Q: What does DFT (r2SCAN) give for the cesium potassium lead fluoride CsKPbF$_{6}$ (P312, trigonal)?
A: The V$_{zz}$(Cs) is -0.147 ×10²¹ V/m², the asymmetry parameter of the electric field gradient at Cs is 0.00, the absolute value of the nuclear quadrupole coupling constant of cesium is 0.012 MHz, the max. NQR freq. (Cs) is 0.003 MHz, the V$_{zz}$(K) is 2.10 ×10²¹ V/m² and the asymmetry parameter of the electric field gradient at K is 0.00.

Task: estimate the AFQMC on cohesion (with the RPA's size correction) result for ordered Zr$_{0.5}$Ti$_{0.5}$O$_{2}$ (P2/c, monoclinic).
Answer: auxiliary-field QMC cohesive energy E$_{coh}$ 7.08 eV atom⁻¹ and ratio of the correlation contribution to the total cohesive energy 36 %

Task: estimate the hybrid DFT (HSE06) result for AgC$_{2}$N$_{3}$ (Pnma, orthorhombic).
Answer: theoretical energy band gap 4.69 eV

Task: estimate the DFT (r2SCAN) result for ordered Hf$_{0.5}$Zr$_{0.5}$N (I4$_{1}$/amd, tetragonal).
Answer: modulus of rigidity (G) 164 GPa and Young's modulus 411 GPa

Q: What does DFT (r2SCAN) give for the strontium hafnium tin oxide Sr$_{2}$HfSnO$_{6}$ (P2$_{1}$/c, monoclinic)?
A: The avg. on-site spring constant k of Sr is 107 N/m, the avg. on-site spring constant k of Hf is 393 N/m, the avg. on-site spring constant k of Sn is 441 N/m and the avg. on-site spring constant k of O is 187 N/m.

Measurements on BiFeO3 (rhombohedral perovskite, R3c) find a Néel temperature of 640 K. Measurements on BiFeO3 (R3c) find a highest magnon energy of 72.5 meV (at 5 K, by inelastic neutron scattering, on co-aligned single crystals).
Task: estimate the DFT (r2SCAN) result for tetragonal BiFeO$_{3}$.
Answer: Néel temperature 409 K, T$_{MF}$ 674 K, Weiss temperature -780 K, spin wave (SW) bandwidth W$_{SW}$ 74 meV, spin-wave velocity along the fastest direction 30 km s⁻¹ and lowest magnon propagation speed 13 km s⁻¹

Task: estimate the DFT (r2SCAN) result for the rubidium scandium thorium telluride RbSc$_{2}$ThTe$_{2}$ (P4/mmm, tetragonal).
Answer: density 6.22 g/cm3, E$_{coh}$ per atom 4.16 eV atom⁻¹ and DOS(E$_{F}$) 0.635 per eV per atom

Q: What does hybrid DFT (HSE06) give for Mg on In's site next to Mg on In's site in bixbyite In2O3 (Ia-3)?
A: The net spin moment at charge 0 is 0 μB and the net spin moment at charge -2 is 0 μB.

Task: estimate the r²SCAN+U result for the aluminum vanadium fluoride AlV$_{2}$F$_{9}$ (P-3m1, trigonal).
Answer: modulus of rigidity (G) 58 GPa and Young's modulus 150 GPa

Q: What does DFT (PBEsol) give for the calcium lanthanum nitride CaLaN$_{4}$ (C2, monoclinic)?
A: The electronic density of states near the Fermi level (within about 0.2 eV) is 0.474 states/eV per atom, the polycrystalline shear modulus in the Voigt-Reuss-Hill approximation is 37.12 GPa, the Hill-averaged Young's modulus is 97.16 GPa, the directionally averaged bare plasma frequency is 4.886 eV, the direction-averaged ρλ is 11.40 10⁻¹⁶ Ω m² and the ν$_{VRH}$ is 0.309.

Q: What does DFT (r2SCAN) give for the (100) surface plane of Hf-Ru-Ir-Ga compound HfRuIrGa (F-43m, cubic) (outermost layer a half layer of RuIr, subsurface HfGa)?
A: The isotropic part of the surface stress tensor (positive for tension) is 3.0 N/m.

Q: What does r²SCAN with HSE06 band edges give for the interface between WNi$_{4}$ and N-terminated diamond(001) (remark: this method failed its lab check)?
A: The n-type Schottky barrier height is 2.51 eV and the p-type Schottky barrier height is 2.79 eV.

Q: What does DFT (r2SCAN) give for Cs$_{2}$Ti(IO$_{3}$)$_{6}$ (R-3, rhombohedral)?
A: The m$_{e}$* in the ab plane is 6.4 m0 and the electron effective mass along c is 9.8 m0.

Task: estimate the r²SCAN+rVV10 with HSE06 band edges result for a S-site vacancy (VS) in bismuth scandium sulfide BiScS$_{3}$ (P2$_{1}$/m, monoclinic) (at (0.73, 0.25, 0.97) on a 2e lattice site) (remark: further charges may be stable).
Answer: (2+/0) level relative to the valence band maximum 0.68 eV and (2+/0) level's depth below the conduction band minimum 1.13 eV

Task: estimate the r²SCAN+D3(BJ) result for a 2D sheet of ZrPtSSe$_{3}$ (Pm, monoclinic) (3 ML) (remark: doubtful).
Answer: CBM effective mass 0.60 m0

Q: What does DFT (r2SCAN) give for Hf9Mo4B (P63/mmc)?
A: The V$_{zz}$(B) is -0.82 ×10²¹ V/m², the asymmetry parameter of the electric field gradient at B is 0.00, the absolute value of the nuclear quadrupole coupling constant of boron is 0.807 MHz and the max. NQR freq. (B) is 0.403 MHz.

Task: estimate the r²SCAN+rVV10 with HSE06 band edges result for a Sm-site vacancy (VSm) in CsSmSiS$_{4}$ (P2$_{1}$2$_{1}$2$_{1}$, orthorhombic) (at the chemical potential limit most favorable to the defect) (remark: further charges may be stable).
Answer: formation energy with the Fermi level at midgap 1.60 eV

Task: estimate the r²SCAN+rVV10 with HSE06 band edges result for O vacancy in C9H5CrNO4 (P21/c) (site 4e at 0.45 0.62 0.05).
Answer: 0–0 transition energy for hole capture starting from charge state -1 2.32 eV, Franck-Condon shift d$_{FC}$ for capture of a hole by a center of charge -1 0.51 eV, average vibrational quantum for hole capture by a center of charge -1 84 meV, classical activation barrier to radiationless hole capture at a centre of charge -1 1.60 eV, emission maximum assuming radiative hole capture by a center of charge -1 1.81 eV and emission linewidth at 300 K for hole capture by the -1 charge state 0.51 eV

Task: estimate the hybrid DFT (HSE06) result for MnAgZnIn (P4mm).
Answer: lowest zone-centre optic mode frequency (negative when imaginary) 74.53 cm-1

Task: estimate the DFT (r2SCAN) result for the lanthanum chromium tin sulfide La$_{6}$CrSn$_{2}$S$_{14}$ (P1, triclinic).
Answer: total magnetic moment per atom 0.00 Bohr magnetons per atom

Task: estimate the r²SCAN with HSE06 band edges result for antisite N on the O sublattice (NO) in beta-NbON (remark: further charges may be stable).
Answer: FWHM at 300 K of the luminescence from electron capture by a centre of charge 0 0.45 eV

Task: estimate the DFT (r2SCAN) result for Al5As2PSe3 (Pmm2) (at 600 K).
Answer: median group velocity of heat-carrying phonons along the direction of lowest thermal conductivity 1.9 km s⁻¹ and median τ of heat-carrying phonons along the direction of lowest κ 32 ps

Q: What does hybrid DFT (HSE06) give for Ba(AsF$_{6}$)$_{2}$ (P1, triclinic)?
A: The theoretical min. direct gap is 8.10 eV and the theoretical E$_{gap}$ with SO coupling is 8.06 eV.

Q: What does DFT (r2SCAN) give for the Zr-Fe compound Zr$_{2}$Fe (I4/mmm, tetragonal)?
A: The total magnetic moment per atom is 0.48 Bohr magnetons per atom.